First-principles data

Ni3Cu [P-6m2]; r2SCAN meta-GGA; calculated band gap 0.00 eV
Bi2Ge3S6 [R3m]; HSE06 hybrid DFT; calculated band gap 0.00 eV
MgSn2S3 [P-3m1]; HSE06 hybrid DFT; calculated band gap 0.24 eV
post-perovskite calcium iridate; r2SCAN meta-GGA; calculated band gap 0.00 eV [experiment: band gap = 0.34 eV (post-perovskite, resistivity)]